{"compound": "cubic Mg4P6ON12", "space_group": "I-43m", "system": "calculated at 300 K", "method": "DFT (r2SCAN)", "κ_lat without phonon-isotope scattering [W/(m K)]": 40, "isochoric volumetric heat capacity [MJ/(m³ K)]": 2.06, "heat-capacity-weighted anharmonic phonon linewidth as a percentage of frequency": 0.48, "cubic anharmonicity of the forces at classical thermal amplitudes as a percentage of the harmonic term": 10}
{"compound": "marcasite-type CoAs2", "method": "DFT (r2SCAN)", "K_0 [GPa]": 140}
{"compound": "wurtzite GaN", "space_group": "P63mc", "system": "Li on Ga's site next to Mg on Ga's site", "method": "DFT (r2SCAN)", "pair binding energy ((Li_{Ga}-Mg_{Ga})′ from Li_{Ga}^× + Mg_{Ga}′, > 0 is attractive) [eV]": 0.08, "pair binding energy ((Li_{Ga}-Mg_{Ga})′′ from Li_{Ga}′ + Mg_{Ga}′, > 0 is attractive) [eV]": -0.24, "pair binding energy ((Li_{Ga}-Mg_{Ga})′′′ from Li_{Ga}′′ + Mg_{Ga}′, > 0 is attractive) [eV]": -0.98}
{"compound": "orthorhombic Y2NiRhGa4", "space_group": "Amm2", "method": "DFT (r2SCAN)", "shear modulus of elasticity [GPa]": 44.2, "modulus of elasticity [GPa]": 116, "Poisson's ratio ν": 0.31, "crystal density [g/cm3]": 7.26, "bulk modulus of elasticity [GPa]": 97.0, "universal anisotropy factor A_U": 1.3}
{"compound": "BiTeO4", "space_group": "C2", "method": "DFT (r2SCAN)", "effective mass of electrons [mₑ]": 0.88}
{"compound": "ScAlO3 perovskite", "method": "revPBE", "aggregate shear modulus [GPa]": 110, "Young's modulus (isotropic average) [GPa]": 278, "isotropic Poisson ratio ν": 0.261, "elastic stiffness constant C11 [GPa]": 404, "elastic stiffness constant C12 [GPa]": 136, "elastic stiffness constant C13 [GPa]": 116, "observed": "shear modulus = 140 GPa (perovskite, isotropic aggregate value)"}
{"compound": "YIn on diamond(110)", "method": "r2SCAN with HSE06 band edges", "remark": "this method failed its lab check", "Φ_Bn [eV]": 4.20, "Φ_Bp [eV]": 1.09}
{"compound": "Ag2Pt2O7", "space_group": "Fd-3m", "method": "DFT (r2SCAN)", "450 nm reflectance [%]": 20, "550 nm reflectance [%]": 20, "633 nm reflectance [%]": 36, "650 nm reflectance [%]": 39}
{"compound": "rhombohedral CsMnBr3", "space_group": "R-3m", "method": "r2SCAN+U+rVV10 shifted to the HSE06 gap", "photon energy at which the direct absorption coefficient reaches 1 μm⁻¹ [eV]": 4.71, "theoretical absorption onset relative to the band gap [eV]": 0.08, "photon energy at which the direct absorption coefficient reaches 10 μm⁻¹ [eV]": 5.12, "α_direct at λ = 589 nm [per μm]": 0.00, "η_max of an ideal 0.5 μm thick solar cell (direct transitions only) [%]": 0.0}
{"compound": "monoclinic ZrO2", "system": "applied [010]–[100] shear of +3%", "method": "GW (G₀W₀@r2SCAN)", "theoretical band gap E_g [eV]": 5.31, "observed": "unstrained ZrO2 (P21/c): band gap = 5.5 eV"}
{"compound": "Ni2In-type SrF2", "space_group": "P63/mmc", "method": "DFT (r2SCAN)", "theoretical band gap E_g [eV]": 7.03}
{"compound": "Li24B3As3(PO4)8", "space_group": "P321", "method": "hybrid DFT (HSE06)", "theoretical band gap E_g [eV]": 1.19}
{"compound": "Pm-3n Mo3Si(110) on R32 Ni3Se2(01-12)", "method": "r2SCAN+rVV10", "W_sep [J/m^2]": 3.63, "shortest interatomic distance across the interface [Å]": 2.39, "ΔΦ (Mo3Si relative to Ni3Se2) [eV]": -0.983}
{"compound": "cubic perovskite BaBiO3", "method": "DFT (r2SCAN)", "enthalpy of formation [eV per atom]": -1.97}
{"compound": "tetragonal SrYRu2Si2", "space_group": "P4mm", "method": "DFT (r2SCAN)", "occupation n_4d per Y atom": 2.0, "barycentre of the filled part of the Y 4d band referenced to the Fermi energy [eV]": -2.49, "occupation n_4d per Ru atom": 7.6, "barycentre of the filled part of the Ru 4d band referenced to the Fermi energy [eV]": -2.64, "occupation n_3p per Si atom": 3.0, "barycentre of the filled part of the Si 3p band referenced to the Fermi energy [eV]": -3.22}
{"compound": "MgAl2B28", "space_group": "Cm", "method": "DFT (r2SCAN)", "theoretical smallest direct gap [eV]": 1.13}
{"compound": "Ba2CuWO6", "space_group": "I4/mmm", "method": "DFT (r2SCAN)", "E_hull [meV atom⁻¹]": 12, "crystal binding energy relative to isolated atoms [eV per atom]": 5.80, "crystal density [g/cm3]": 7.61, "heat of formation with spin-orbit effects included [eV per atom]": -2.498}
{"compound": "Nb (110)–WSi2 (001) (molybdenum disilicide type) interface", "method": "r2SCAN+rVV10", "interfacial separation [Å]": 1.94}
{"compound": "Ti (0001)–Sc2O3 (110) (bixbyite type) interface", "method": "r2SCAN+rVV10", "remark": "this method failed a lab check: a work of adhesion's change between two substrates", "W_sep [J/m^2]": 2.07, "adhesion work (no more than twice the surface energy of the metal) [J/m^2]": 2.07, "wetting angle θ [deg]": 97.9}
{"compound": "monoclinic Na2Cu2PuSe4", "space_group": "C2/m", "method": "DFT (r2SCAN)", "Drude plasma energy ħΩ_p [eV]": 1.00, "Fermi-surface rms average of v_F [×10⁵ m/s]": 1.23, "resistivity–mean free path product (ρλ) [×10⁻¹⁶ Ω m²]": 91.9, "lowest Drude plasma frequency [eV]": 0.21, "plasma frequency along the direction where it is highest [eV]": 1.69, "resistivity–mean free path product along the best axis [×10⁻¹⁶ Ω m²]": 35.0}
{"compound": "rhombohedral Sr3YCoO6", "space_group": "R-3c", "method": "r2SCAN+U", "Pugh's ratio B/G": 1.66, "longitudinal acoustic velocity [km s⁻¹]": 6.29, "v_t [km s⁻¹]": 3.64, "v_m [km s⁻¹]": 4.04, "Debye temperature [K]": 503, "minimum lattice thermal conductivity κ_min [W/(m K)]": 1.3}
{"compound": "tetragonal TaCo2B2", "space_group": "I4/mmm", "method": "r2SCAN+DMFT at 600 K with a fixed double counting, paramagnetic", "DMFT bandgap E_g in the PM phase [eV]": 0.0, "DMFT quasiparticle mass enhancement m*/m_b": 1.18, "linear specific-heat coefficient γ (DMFT, per f.u.) [mJ/(mol K²)]": 6.1, "largest equal-time local moment ⟨m_z²⟩^(1/2) from dynamical mean-field theory (DMFT) [μB]": 1.39, "largest long-lived local moment along one axis in paramagnetic DMFT [μB]": 0.07}
{"compound": "tetragonal RbK4I5", "space_group": "I4/mmm", "method": "r2SCAN+rVV10", "density-of-states mass of conduction electrons [mₑ]": 0.34, "300 K effective density of conduction-band states N_C [per cm³]": 4.9e+18, "gap to the next-higher conduction band [eV]": 0.49, "effective mass (holes) [mₑ]": 2.8, "hole DOS mass m_dh [mₑ]": 4.3, "effective density of states for holes at room temperature [per cm³]": 2.3e+20}
{"compound": "tetragonal BeNH", "space_group": "P4/nmm", "method": "hybrid DFT (HSE06)", "theoretical smallest direct gap [eV]": 4.65}
{"compound": "rhombohedral Ga7P3As2Sb2", "space_group": "R3m", "method": "DFT (r2SCAN)", "a [Å]": 4.037, "lattice constant c [Å]": 69.36, "crystal density [g/cm3]": 4.959, "mean nearest-neighbour (NN) spacing [Å]": 2.434}
{"compound": "monoclinic SrAlVO5", "space_group": "C2/c", "system": "neutral oxygen-site vacancy (v_{O}) (4-fold site), 32-atom supercell, elemental reference states", "method": "DFT-PBEsol", "E_f [eV]": 5.89}
{"compound": "orthorhombic SrGa2S4", "space_group": "Fddd", "method": "vdW-DF-cx", "theoretical smallest direct gap [eV]": 2.79}
{"compound": "BeS", "space_group": "P63mc", "system": "at 600 K", "method": "DFT (r2SCAN)", "ω at 50% κ_ph accumulation [cm^-1]": 146, "ω at 90% κ_ph accumulation [cm^-1]": 259}
{"compound": "orthorhombic MgCuAl", "space_group": "Imma", "method": "GAM", "near-Fermi-level density of states (DOS, window half-width ≈ 0.4 eV) [states/eV per atom]": 0.266}
{"compound": "orthorhombic Mg5Pt2", "space_group": "Ibam", "system": "elements: metals", "method": "DFT (r2SCAN)", "formation energy E_f of the most favorable swap defect between two different elements [eV]": 1.71}
{"compound": "NiAu6Al", "space_group": "P4/mmm", "method": "MACE-MPA-0 (machine-learned potential)", "elastic stiffness constant C44 [GPa]": 31.25, "Γ-point frequency of the computational cell's topmost phonon branch [cm^-1]": 160.3, "Poisson's ratio (Voigt–Reuss–Hill average)": 0.415, "longitudinal sound speed in the polycrystalline material [km s⁻¹]": 3.268, "v_t (polycrystal) [km s⁻¹]": 1.244, "Debye temperature (elastic) [K]": 164.3}
{"compound": "monoclinic Lu(CH3ON)2(HCO2)3", "space_group": "C2", "method": "r2SCAN shifted to the HSE06 gap", "long-wavelength index of refraction": 1.62, "optical dielectric constant": 2.62, "index of refraction n for 589 nm light": 1.64, "static electronic birefringence": 0.045, "double refraction for 589 nm light": 0.047, "Abbe number (ν_d)": 52}